orthorhombic NiCoPdV (Pmmm) by PBEsol+DMFT -> γ$_{el}$ 7.152 mJ/(mol K²)
AuNb2Te4 (P3m1) by r2SCAN+rVV10 -> energy above the hull (EAH) 105 meV/atom, E$_{coh}$ per atom 4.27 eV atom⁻¹, DOS at E$_F$ 0.51 per eV per atom, band-structure Sommerfeld coefficient γ$_{band}$ 8.47 mJ/(mol K²), density ρ 8.18 g/cc, DFT+SOC formation energy -0.351 eV atom⁻¹
Nd2NiGa12 (P4/nbm) by r²SCAN -> energy above the hull (EAH) 0.0 meV/atom, DOS at E$_F$ 0.23 per eV per atom, band-structure Sommerfeld coefficient γ$_{band}$ 8.2 mJ/(mol K²), density ρ 7.11 g/cc
D019 Co$_3$W, +2.4% biaxial strain in the (0001) plane by PBEsol+DMFT -> γ$_{el}$ 16.432 mJ/(mol K²)
monoclinic Fe$_2$Ba$_2$Ge$_2$N (C2/m) by r²SCAN -> energy above the hull (EAH) 7 meV/atom, E$_{coh}$ per atom 4.22 eV atom⁻¹, DOS at E$_F$ 0.40 per eV per atom, band-structure Sommerfeld coefficient γ$_{band}$ 6.58 mJ/(mol K²), density ρ 5.78 g/cc
A15 BiNb$_3$ by PBEsol+DMFT -> γ$_{el}$ 3.392 mJ/(mol K²)
Pd4ZnAl (Pnma) by r²SCAN -> energy above the hull (EAH) 37 meV/atom, E$_{coh}$ per atom 4.19 eV atom⁻¹, DOS at E$_F$ 0.35 per eV per atom, band-structure Sommerfeld coefficient γ$_{band}$ 4.98 mJ/(mol K²), density ρ 9.95 g/cc
orthorhombic Ni$_3$HfSc$_2$ (Cmmm) by r²SCAN -> energy above the hull (EAH) 21 meV/atom, E$_{coh}$ per atom 5.19 eV atom⁻¹, DOS at E$_F$ 0.73 per eV per atom, band-structure Sommerfeld coefficient γ$_{band}$ 10.32 mJ/(mol K²), density ρ 7.80 g/cc, DFT+SOC formation energy -0.460 eV atom⁻¹
tetragonal AlSr$_5$ (P4/mmm) by r²SCAN -> energy above the hull (EAH) 36 meV/atom, E$_{coh}$ per atom 2.15 eV atom⁻¹, DOS at E$_F$ 0.33 per eV per atom, band-structure Sommerfeld coefficient γ$_{band}$ 4.68 mJ/(mol K²), density ρ 2.73 g/cc
tetragonal VCrMg$_6$O$_8$ (P4/mmm) by r²SCAN -> energy above the hull (EAH) 93 meV/atom, E$_{coh}$ per atom 5.26 eV atom⁻¹, DOS at E$_F$ 0.04 per eV per atom, band-structure Sommerfeld coefficient γ$_{band}$ 1.4 mJ/(mol K²), density ρ 4.09 g/cc
tetragonal Ga$_4$ZnAg$_3$La$_2$ (P-4m2) by r²SCAN -> energy above the hull (EAH) 63 meV/atom, E$_{coh}$ per atom 3.38 eV atom⁻¹, DOS at E$_F$ 0.46 per eV per atom, band-structure Sommerfeld coefficient γ$_{band}$ 10.9 mJ/(mol K²), density ρ 7.54 g/cc
orthorhombic Al$_7$Ni$_5$La (Imm2) by r²SCAN -> energy above the hull (EAH) 112 meV/atom, E$_{coh}$ per atom 4.57 eV atom⁻¹, DOS at E$_F$ 0.35 per eV per atom, band-structure Sommerfeld coefficient γ$_{band}$ 10.7 mJ/(mol K²), density ρ 5.55 g/cc
orthorhombic AuSc (Cmcm) by r²SCAN -> energy above the hull (EAH) 0.0 meV/atom, E$_{coh}$ per atom 4.59 eV atom⁻¹, DOS at E$_F$ 0.82 per eV per atom, band-structure Sommerfeld coefficient γ$_{band}$ 3.86 mJ/(mol K²), density ρ 10.06 g/cc, DFT+SOC formation energy -0.908 eV atom⁻¹ [measured: AuSc (Pm-3m): formation enthalpy = -152 kJ/mol, or -0.789 eV/atom]
orthorhombic PtZr$_5$ (Cmmm) by r²SCAN -> energy above the hull (EAH) 86 meV/atom, E$_{coh}$ per atom 6.02 eV atom⁻¹, DOS at E$_F$ 0.86 per eV per atom, band-structure Sommerfeld coefficient γ$_{band}$ 12.12 mJ/(mol K²), density ρ 8.46 g/cc, DFT+SOC formation energy -0.333 eV atom⁻¹
Y3ScMg12 (P4/mmm) by r²SCAN -> energy above the hull (EAH) 25 meV/atom, E$_{coh}$ per atom 2.37 eV atom⁻¹, DOS at E$_F$ 0.82 per eV per atom, band-structure Sommerfeld coefficient γ$_{band}$ 30.9 mJ/(mol K²), density ρ 2.53 g/cc
monoclinic Pt$_3$Ca$_3$Ge (C2/m) by r²SCAN -> energy above the hull (EAH) 68 meV/atom, E$_{coh}$ per atom 4.83 eV atom⁻¹, DOS at E$_F$ 0.39 per eV per atom, band-structure Sommerfeld coefficient γ$_{band}$ 6.44 mJ/(mol K²), density ρ 8.38 g/cc, DFT+SOC formation energy -0.911 eV atom⁻¹
Sr3Pd3Ga8 (Immm) by r²SCAN -> energy above the hull (EAH) 55 meV/atom, E$_{coh}$ per atom 3.50 eV atom⁻¹, DOS at E$_F$ 0.26 per eV per atom, band-structure Sommerfeld coefficient γ$_{band}$ 8.7 mJ/(mol K²), density ρ 6.70 g/cc
tetragonal ordered ZnTe$_{0.5}$S$_{0.5}$ (P-4m2) by r²SCAN -> vib. entropy (50 K) 9.6 J/(mol K), vib. entropy (100 K) 26.2 J/(mol K), vib. entropy (200 K) 53.0 J/(mol K), vib. entropy (298 K) 71.0 J/(mol K), vib. entropy (600 K) 104.8 J/(mol K), vib. entropy (1000 K) 130.0 J/(mol K)
rhombohedral W$_2$Ta$_3$B$_{12}$ (R-3m) by a learned potential, harmonic, at constant volume, without any electrons' part, on a structure that the potential relaxed and DFT didn't -> harmonic phonon heat capacity at 298 K calculated with a machine-learned potential 264 J/(mol K)
cubic Laves phase Rh$_2$Sr by r²SCAN -> heat capacity at constant volume (50 K) 31.5 J/(mol K), heat capacity at constant volume (100 K) 57.9 J/(mol K), heat capacity at constant volume (200 K) 69.9 J/(mol K), heat capacity at constant volume (298 K) 72.6 J/(mol K), heat capacity at constant volume (600 K) 74.4 J/(mol K), heat capacity at constant volume (1000 K) 74.7 J/(mol K)
trigonal MgCa$_2$S$_3$ (P-3m1) by GGA-PBEsol -> C$_p$ at 300 K 139.92 J/(mol K), 298.15 K entropy 163.68 J/(mol K), orientationally averaged refractive index in the long-wavelength limit 2.317, double refraction (n$_e$ − n$_o$) 0.006
Sr2Ag3ZnIn4 (P-4m2) by r²SCAN -> energy above the hull (EAH) 47 meV/atom, E$_{coh}$ per atom 2.67 eV atom⁻¹, DOS at E$_F$ 0.45 per eV per atom, band-structure Sommerfeld coefficient γ$_{band}$ 10.6 mJ/(mol K²), density ρ 6.77 g/cc
orthorhombic FeMnGe (Pnma) by r²SCAN -> energy above the hull (EAH) 0.0 meV/atom, E$_{coh}$ per atom 4.08 eV atom⁻¹, DOS at E$_F$ 0.31 per eV per atom, band-structure Sommerfeld coefficient γ$_{band}$ 2.19 mJ/(mol K²), density ρ 7.62 g/cc
ScPdNS (P4/mmm) by PBEsol+DMFT -> γ$_{el}$ 2.684 mJ/(mol K²)
tetragonal In$_4$Au$_3$Sr (P4/mmm) by r²SCAN -> energy above the hull (EAH) 0.0 meV/atom, E$_{coh}$ per atom 3.23 eV atom⁻¹, DOS at E$_F$ 0.37 per eV per atom, band-structure Sommerfeld coefficient γ$_{band}$ 7.04 mJ/(mol K²), density ρ 9.68 g/cc, DFT+SOC formation energy -0.534 eV atom⁻¹
orthorhombic ZnBa$_2$As$_2$ (Ibam) by r2SCAN, harmonic, at constant volume -> constant-volume heat capacity at 298 K (r2SCAN, harmonic approximation) 121.5 J/(mol K)
rhombohedral Al$_2$CuNiCo$_2$Zr$_2$ (R3m), double counting: fixed, bands: r2scan, kelvin: 600 by r2SCAN+DMFT at 600 K with a fixed double counting -> magnetic-ion share of the DMFT DOS at the gap edge where that share is smaller (0 if gapless or if a wide band sets the gap) 0.00 %, electronic heat capacity coefficient by DMFT 29.6 mJ/(mol K²)
monoclinic Mg$_2$SrAs$_2$ (C2/m) by r²SCAN -> average linear thermal expansion coefficient at 300 K 12.55 ppm/°C, thermodynamic Grüneisen parameter γ$_{th}$ at 300 K 1.280, C$_p$ at 300 K 118.15 J/(mol K), 298.15 K entropy 160.30 J/(mol K)
CaYCu2 (Fm-3m) by r²SCAN -> energy above the hull (EAH) 91 meV/atom, E$_{coh}$ per atom 3.59 eV atom⁻¹, DOS at E$_F$ 0.71 per eV per atom, band-structure Sommerfeld coefficient γ$_{band}$ 6.72 mJ/(mol K²), density ρ 5.06 g/cc
orthorhombic Ga$_5$Pd$_3$Ba$_2$ (Ibam) by r²SCAN -> energy above the hull (EAH) 33 meV/atom, E$_{coh}$ per atom 3.71 eV atom⁻¹, DOS at E$_F$ 0.42 per eV per atom, band-structure Sommerfeld coefficient γ$_{band}$ 10.0 mJ/(mol K²), density ρ 7.30 g/cc
cubic PtPdNb$_6$ (Pm-3) by r²SCAN -> average linear thermal expansion coefficient at 300 K 6.496 ppm/°C, thermodynamic Grüneisen parameter γ$_{th}$ at 300 K 1.715, C$_p$ at 300 K 198.48 J/(mol K), 298.15 K entropy 287.44 J/(mol K)
tetragonal CrMn$_2$GeN (I4/mcm) by PBEsol+DMFT -> γ$_{el}$ 57.00 mJ/(mol K²)